Boron's electron affinity is 0.28 eV. Tables give the electron affinity of carbon as 1.26 eV. What is the electron affinity of nitrogen? It is zero or negative, since the atom doesn't bind an extra electron. What is the electron affinity of oxygen? It is 1.46 eV.